compound	space group	system	method	remark	volume [Å3/atom]	measured
Sr2Pd3As5	Ibam	-	r2SCAN meta-GGA	-	20.6	-
Cd$_2$Hg$_2$SeTe$_3$	P3m1	-	r2SCAN meta-GGA	-	33.9	-
K$_2$Na$_2$Tc$_2$O$_3$(PO$_4$)$_2$	R32	-	HSE06 hybrid DFT	-	14.6	-
Cs2TcI2Br4	I4/mmm	-	r2SCAN+rVV10	-	36.0	-
Sc$_3$Ti$_2$TaN$_6$	C2/m	-	r2SCAN meta-GGA	-	10.5	-
RbAg$_2$MnBr$_6$	P1	-	r2SCAN+U+rVV10	-	29.7	-
Zr$_3$TiS$_8$	R$\bar{3}$m	under an applied pressure of 4 GPa	rVV10	-	20.9	-
Ca$_2$PdAl$_{12}$	P4/nbm	-	r2SCAN meta-GGA	-	19.6	-
RbTlSn$_2$Cl$_6$	R3	-	r2SCAN meta-GGA	doubtful: it relaxed to a cell whose proportions differ from the given one's by over 8%	33.0	-
Re2CoGa	F-43m	-	OFR2	-	13.5	-
SrRh$_6$Ge$_4$	P$\bar{6}$m2	-	r2SCAN meta-GGA	-	15.7	-
TlPF$_6$	R$\bar{3}$m	-	r2SCAN meta-GGA	-	14.9	TlPF6 (Pa-3): volume = 15.64 Å³/atom (diffraction)
MgHgSn2Sb4	I-4	-	HISS	-	34.0	-
CuAlCOCl$_4$	P$\bar{1}$	ε_[100] = +1%, uniaxial	rVV10	-	23.0	unstrained CuAlCOCl4 (P-1): volume = 24.41 Å³/atom (298 K, diffraction)
GaGe$_2$Bi	I$\bar{4}$2d	-	r2SCAN+rVV10	-	27.1	-
Ti$_2$GeSi	Amm2	-	GGA-PBEsol	-	16.9	-
NiPdP	P$\bar{6}$2m	-	r2SCAN meta-GGA	-	12.5	-
MgCdPd3Si	R3m	-	r2SCAN meta-GGA	-	16.2	-
YScO2S	P21/m	-	r2SCAN meta-GGA	-	16.6	-
Co6Be5Si	Cmmm	-	r2SCAN meta-GGA	-	8.8	-
V3W3Cr2	Immm	-	PET-OMat-S (machine-learned potential)	-	14.0	-
NaAlS$_2$	R$\bar{3}$m	-	PET-OMat-S (machine-learned potential)	-	21.8	-
BaAg$_2$Hg$_2$O$_4$	P4/nbm	-	r2SCAN meta-GGA	-	18.3	volume = 18.11 Å³/atom (diffraction)
InN	F$\bar{4}$3m	-	DFT-LDA	-	15.3	InN (P63mc): volume = 15.39 Å³/atom (diffraction)